LiTaF6 in R-3, No. 148 / r2SCAN / density ρ: 4.71 g/cm^3 / E_hull (compound itself excluded from the hull): -75 meV/atom / cohesive energy E_c: 5.34 eV atom⁻¹
Y2WO6 in P4_2/mnm, No. 136 / PBE / magnetic moment per atom: 0.00 μ_B/atom
Sr3Fe2SiO8 in Pmc2_1, No. 26 / r2SCAN+U / theoretical band gap: 2.48 eV
Ti2IrAu in Fm-3m / r2SCAN / magnetic moment per atom: 0.00 μ_B/atom
NbSeF3 in R3m, No. 160 / r2SCAN+D4 / density ρ: 3.25 g/cm^3
SrTaF7 in Cmcm, No. 63 / r2SCAN / ΔE_f: -3.77 eV atom⁻¹
RbO3I in R3m, No. 160 / LDA / theoretical band gap: 2.76 eV; vs measured: band gap 4.0 eV (powder)
Y3Ir in Pnma / r2SCAN, from the Fermi surface / average Drude plasma frequency: 1.72 eV
CdZnS2 in P-4m2, No. 115 / PBEsol (remark: without LO-TO splitting) / highest optical phonon frequency at Γ: 307 1/cm
Na2MgF4 in I4/mmm, No. 139 / DD-r2SCANH / E_g^dir − E_g (DD-r2SCANH): 0.17 eV
crystal of AlN grown at anion share 1 and a temperature of 1400 °C, with magnesium doping of 10^19 per cm³ / r2SCAN / E_F(300 K): 0.159 eV / acceptor ionization energy E_A: 0.309 eV / thermodynamic supersaturation: -0.222 eV
HgBrF in Pnma, No. 62 / r2SCAN / theoretical band gap: 2.39 eV
TiMoC in P3m1 / r2SCAN / ΔE_f: -0.56 eV atom⁻¹
Si: silicon with 1 B and 2 P added, and 2 Si removed, in charge state +1, structure 8b920b / PBEsol / E_rel (start = 0): -0.25 eV
TlFeO2 in Ima2, No. 46, double counting: following, kelvin: 600 / PBEsol+DMFT at 600 K, paramagnetic / theoretical paramagnetic-phase band gap from dynamical mean-field theory: 2.9 eV / largest long-lived local moment of the paramagnet along a single axis from dynamical mean-field theory: 4.6 μ_B / largest equal-time local moment along one axis in DMFT: 4.68 μ_B
MgNi2Cl6 in Fdd2 / r2SCAN+U / density ρ: 3.10 g/cm^3 / E_hull (compound itself excluded from the hull): 34 meV/atom
Cd3ZnTe2Se2 in C2, No. 5 / r2SCAN / density ρ: 5.62 g/cm^3 / E_hull (compound itself excluded from the hull): 25 meV/atom / cohesive energy E_c: 2.45 eV atom⁻¹
NaLi2Zn3P3 in R3m, No. 160, gap: HSE06, wavelength: 589, thickness: 500 / r2SCAN with independent particles and HSE06's gap / IPA optical dielectric constant: 9.02
FeMn3Zn4 in P4/mmm, No. 123 / LAK / magnetic moment per atom: 1.58 μ_B/atom
TlAg3O3 in R3m, No. 160 / r2SCAN / magnetic moment per atom: 0.00 μ_B/atom
Na3SnSb2 in Cmmm / r2SCAN+rVV10 / average volume per atom: 25.2 A^3/atom
BaMg2Sb2 in P-3m1, No. 164 / PET-MAD-S 1.6 (machine-learned potential) / ΔE_f: -0.98 eV atom⁻¹
Zn2Fe3MoO8 in Cm, No. 8 / HSE06 / average volume per atom: 10.9 A^3/atom
NiHf2Te2 in P63/mmc / r2SCAN+rVV10 / density ρ: 8.98 g/cm^3 / E_hull (compound itself excluded from the hull): 354 meV/atom / cohesive energy E_c: 5.09 eV atom⁻¹ / density of states at the Fermi energy: 0.34 per eV per atom
LaPt (110) surface in Pm-3m, No. 221 / r2SCAN / E_surf: 0.76 J/m2
Li3H2 in P-3m1 / r2SCAN+rVV10 / theoretical band gap: 0.00 eV
TlFeS2 in C2/m, No. 12 / r2SCAN+rVV10 / density ρ: 5.75 g/cm^3 / E_hull (compound itself excluded from the hull): -31 meV/atom / cohesive energy E_c: 3.92 eV atom⁻¹; vs measured: TlFeS2 (raguinite): density 6.33 g/cm³ (from X-ray cell)
NaCl-type BaO / PET-MAD-S 1.6+D3(BJ) (machine-learned potential) / average volume per atom: 21.0 A^3/atom
GaAl2N3 in I4/mmm, No. 139, +3% [100] uniaxial strain / PBEsol / c: 12.18 angstrom / density ρ: 5.175 g/cm^3 / ⟨d_NN⟩: 2.011 angstrom / min. Ga–1NN distance: 2.061 angstrom / distance from gallium to the furthest atom in its first coordination sphere: 2.090 angstrom / average Poisson strain: -0.499 %
TlScSe2 in I4/mcm / PBEsol / lowest zone-center optical phonon frequency (negative if imaginary): 16.72 1/cm
Ta2Fe in Fddd, No. 70 / PBE / density ρ: 14.65 g/cm^3 / cohesive energy E_c: 7.18 eV atom⁻¹ / density of states at the Fermi energy: 1.23 per eV per atom
CaVF6 in Fm-3m, No. 225 / r2SCAN+U / density ρ: 2.48 g/cm^3